When Nb$_{5}$B$_{6}$ (Cmmm) is calculated with DFT (r2SCAN), the equilibrium volume at 300 K is 10.90 A^3/atom, the density at 300 K is 7.33 g/cm³, the bulk modulus K$_{0}$ in the static approximation is 278 GPa, the bulk modulus of elasticity at 0 K is 272 GPa, the bulk modulus of elasticity at 300 K is 270 GPa and the heat capacity at constant pressure (T = 300 K) is 199 J/(mol K).
When Au4Al with Fe on 8 of 16 Au sites is calculated with DFT (r2SCAN) (remark: it fails the test of stability), the volumetric change from elements to compound is 0.62 %, the formation enthalpy ΔH$_{f}$ is -0.1096 eV/atom and the energy relative to competing phases is 0.0813 eV/atom.
We ran PBEsol+DMFT on VW$_{2}$Si$_{3}$C$_{6}$ (P3m1) and found that its electronic specific-heat coefficient γ is 10.49 mJ/(mol K²).
We ran PBEsol+DMFT on TiTe$_{2}$ (P6$_{3}$mc) and found that its electronic specific-heat coefficient γ is 4.659 mJ/(mol K²).
We ran PBEsol+DMFT on a (010) film of TaMoSi (about 12 Å thick ({100} on the underlying tetragonal axes), with Ti for the outermost Ta) and found that its electronic specific-heat coefficient γ is 8.109 mJ/(mol K²).
We ran DFT (r2SCAN) on BaPdIn$_{2}$Ge (I4mm) and found that its E above hull is 0.0 meV/atom, its E$_{coh}$ is 3.62 eV/atom, its Fermi-level density of states is 0.39 per eV per atom, its unrenormalised electronic heat capacity coefficient is 4.65 mJ/(mol K²) and its calculated density is 7.25 g/cm³.
When Cs$_{2}$Ba$_{4}$CuZn$_{4}$Ge$_{4}$Si$_{25}$ (I$\bar{4}$) is calculated with r²SCAN, harmonic, at constant volume, the molar heat capacity at constant volume at 298 K (harmonic, r²SCAN) is 884 J/(mol K).
We ran DFT (r2SCAN) on Fe$_{2}$WAl (Fm$\bar{3}$m) and found that its E above hull is 64 meV/atom, its E$_{coh}$ is 5.33 eV/atom, its Fermi-level density of states is 0.36 per eV per atom, its unrenormalised electronic heat capacity coefficient is 3.36 mJ/(mol K²), its calculated density is 10.5 g/cm³ and its energy of formation including the spin-orbit interaction is -0.097 eV/atom.
We ran DFT (r2SCAN) on KMnIrAs2 (I-4m2) and found that its E above hull is 88 meV/atom, its E$_{coh}$ is 3.91 eV/atom, its Fermi-level density of states is 0.30 per eV per atom, its unrenormalised electronic heat capacity coefficient is 3.50 mJ/(mol K²), its calculated density is 6.76 g/cm³ and its energy of formation including the spin-orbit interaction is -0.518 eV/atom.
We ran r²SCAN, harmonic, at constant volume on CaYNi$_{4}$ (F$\bar{4}$3m) and found that its molar heat capacity at constant volume at 298 K (harmonic, r²SCAN) is 141.0 J/(mol K).
When Rb2IrN2 (P-3m1) is calculated with r²SCAN+rVV10, the E above hull is 95 meV/atom, the E$_{coh}$ is 3.87 eV/atom, the Fermi-level density of states is 0.18 per eV per atom, the unrenormalised electronic heat capacity coefficient is 2.15 mJ/(mol K²), the calculated density is 5.36 g/cm³ and the energy of formation including the spin-orbit interaction is -0.081 eV/atom.
We ran DFT (r2SCAN) on LaIr$_{2}$Si (Cmcm) and found that its E above hull is 0.0 meV/atom, its E$_{coh}$ is 6.78 eV/atom, its Fermi-level density of states is 0.40 per eV per atom, its unrenormalised electronic heat capacity coefficient is 3.80 mJ/(mol K²), its calculated density is 12.05 g/cm³ and its energy of formation including the spin-orbit interaction is -1.051 eV/atom.
We ran DFT (r2SCAN) on MgIrPtGa (F-43m) and found that its E above hull is 82 meV/atom, its E$_{coh}$ is 4.96 eV/atom, its Fermi-level density of states is 0.38 per eV per atom, its unrenormalised electronic heat capacity coefficient is 3.64 mJ/(mol K²), its calculated density is 13.86 g/cm³ and its energy of formation including the spin-orbit interaction is -0.594 eV/atom.
When Ce$_{2}$PtIn$_{8}$ (P4/mmm) is calculated with DFT (r2SCAN), the E above hull is 0.0 meV/atom, the E$_{coh}$ is 3.57 eV/atom, the Fermi-level density of states is 0.45 per eV per atom, the unrenormalised electronic heat capacity coefficient is 11.6 mJ/(mol K²), the calculated density is 8.50 g/cm³ and the energy of formation including the spin-orbit interaction is -0.585 eV/atom.
We ran r²SCAN+U on Bi2NiMnO6 (C2/c) and found that its entropy of lattice vibrations at 50 K is 22 J/(mol K), its entropy of lattice vibrations at 100 K is 65 J/(mol K), its entropy of lattice vibrations at 200 K is 152 J/(mol K), its entropy of lattice vibrations at 298 K is 225 J/(mol K), its entropy of lattice vibrations at 600 K is 379 J/(mol K) and its entropy of lattice vibrations at 1000 K is 502 J/(mol K).
We ran DFT (r2SCAN) on VCrGaN (P$\bar{3}$m1) and found that its E above hull is 75 meV/atom, its E$_{coh}$ is 4.61 eV/atom, its Fermi-level density of states is 0.59 per eV per atom, its unrenormalised electronic heat capacity coefficient is 5.52 mJ/(mol K²) and its calculated density is 6.60 g/cm³.
When Ba$_{2}$ZnSbAs (P2$_{1}$/m) is calculated with r²SCAN+rVV10, the entropy of lattice vibrations at 50 K is 43.5 J/(mol K), the entropy of lattice vibrations at 100 K is 103.0 J/(mol K), the entropy of lattice vibrations at 200 K is 180.0 J/(mol K), the entropy of lattice vibrations at 298 K is 228.0 J/(mol K), the entropy of lattice vibrations at 600 K is 314.0 J/(mol K) and the entropy of lattice vibrations at 1000 K is 377.5 J/(mol K).
We ran r²SCAN+rVV10 on La$_{3}$ScTe$_{4}$ (Cmmm) and found that its E above hull is 56 meV/atom, its E$_{coh}$ is 5.03 eV/atom, its Fermi-level density of states is 0.71 per eV per atom, its unrenormalised electronic heat capacity coefficient is 13.28 mJ/(mol K²), its calculated density is 6.38 g/cm³ and its energy of formation including the spin-orbit interaction is -1.659 eV/atom.
When Fr$_{2}$AgCmCl$_{6}$ (Fm$\bar{3}$m) is calculated with r²SCAN+rVV10, the entropy of lattice vibrations at 50 K is 1.42 k_B per atom, the entropy of lattice vibrations at 100 K is 2.89 k_B per atom, the entropy of lattice vibrations at 200 K is 4.71 k_B per atom, the entropy of lattice vibrations at 298 K is 5.86 k_B per atom, the entropy of lattice vibrations at 600 K is 7.93 k_B per atom and the entropy of lattice vibrations at 1000 K is 9.44 k_B per atom.
When VS$_{2}$ (R3m) (-3.6% uniaxial strain along [1-100], other dimensions held) is calculated with PBEsol+DMFT, the electronic specific-heat coefficient γ is 10.248 mJ/(mol K²).
We ran DFT (r2SCAN) on Hf$_{5}$Pd$_{9}$P$_{7}$ (Amm2) and found that its E above hull is 7 meV/atom, its E$_{coh}$ is 5.34 eV/atom, its Fermi-level density of states is 0.26 per eV per atom, its unrenormalised electronic heat capacity coefficient is 12.8 mJ/(mol K²), its calculated density is 10.52 g/cm³ and its energy of formation including the spin-orbit interaction is -0.933 eV/atom.
We ran r²SCAN+rVV10 on La$_{3}$Sb$_{2}$S (Immm) and found that its E above hull is 37 meV/atom, its E$_{coh}$ is 5.36 eV/atom, its Fermi-level density of states is 0.34 per eV per atom, its unrenormalised electronic heat capacity coefficient is 4.86 mJ/(mol K²), its calculated density is 6.06 g/cm³ and its energy of formation including the spin-orbit interaction is -1.801 eV/atom.
We ran DFT (r2SCAN) on CaEu2OsO6 (P21/c) and found that its E above hull is 0.0 meV/atom, its E$_{coh}$ is 5.80 eV/atom, its Fermi-level density of states is 0.99 per eV per atom, its unrenormalised electronic heat capacity coefficient is 23.3 mJ/(mol K²), its calculated density is 7.86 g/cm³ and its energy of formation including the spin-orbit interaction is -2.651 eV/atom.
We ran PBEsol+DMFT on Hf4CoZn (P4/mmm) and found that its electronic specific-heat coefficient γ is 15.636 mJ/(mol K²).
We ran DFT (r2SCAN) on Ag-alloyed AuAl$_{2}$ (Ag site fraction 3/7 on the Au sublattice) and found that its volumetric change from elements to compound is 11.0 %, its formation enthalpy ΔH$_{f}$ is -0.274 eV/atom and its energy relative to competing phases is 0.0092 eV/atom.
When ZrCoRuIn (F$\bar{4}$3m) is calculated with DFT (r2SCAN), the E above hull is 66 meV/atom, the E$_{coh}$ is 5.13 eV/atom, the Fermi-level density of states is 0.12 per eV per atom, the unrenormalised electronic heat capacity coefficient is 1.12 mJ/(mol K²) and the calculated density is 9.39 g/cm³.
When Zr3Mn3Ge2Si (P-62m) is calculated with PBEsol+DMFT, the electronic specific-heat coefficient γ is 124.47 mJ/(mol K²).
When Cs$_{4}$NaCe$_{3}$Se$_{8}$ (R$\bar{3}$m) is calculated with r²SCAN+rVV10, the E above hull is 17 meV/atom, the E$_{coh}$ is 4.21 eV/atom, the Fermi-level density of states is 0.93 per eV per atom, the unrenormalised electronic heat capacity coefficient is 34.9 mJ/(mol K²) and the calculated density is 4.96 g/cm³.
We ran DFT (r2SCAN) on La$_{3}$YMg$_{2}$ (P2/m) and found that its E above hull is 30 meV/atom, its E$_{coh}$ is 3.28 eV/atom, its Fermi-level density of states is 1.08 per eV per atom, its unrenormalised electronic heat capacity coefficient is 15.24 mJ/(mol K²) and its calculated density is 4.61 g/cm³.
We ran DFT (r2SCAN) on ε-Ag3Sn (Pmmn) and found that its entropy of lattice vibrations at 50 K is 36.0 J/(mol K), its entropy of lattice vibrations at 100 K is 87.2 J/(mol K), its entropy of lattice vibrations at 200 K is 151.2 J/(mol K), its entropy of lattice vibrations at 298 K is 190.0 J/(mol K), its entropy of lattice vibrations at 600 K is 258.8 J/(mol K) and its entropy of lattice vibrations at 1000 K is 309.6 J/(mol K). In experiments on it, the standard entropy is 187.5 J/(mol K) (298.15 K, solid-state EMF at 327-427 K).
When non-crystalline boron aluminum yttrium oxide (Al/(B+Al+Y) = 0.32, Y/(B+Al+Y) = 0.23) is calculated with r²SCAN+rVV10 (remark: a learned potential made the glass), the lattice vibrational entropy at 300 K is 1.78 k_B per atom and the vibrational zero-point energy is 102 meV/atom.
We ran r²SCAN+U on Fe(PO4)F (C2/c) and found that its C$_{V}$,m at 50 K is 18.9 J/(mol K), its C$_{V}$,m at 100 K is 53.2 J/(mol K), its C$_{V}$,m at 200 K is 99.4 J/(mol K), its C$_{V}$,m at 298 K is 124.6 J/(mol K), its C$_{V}$,m at 600 K is 156.1 J/(mol K) and its C$_{V}$,m at 1000 K is 167.3 J/(mol K).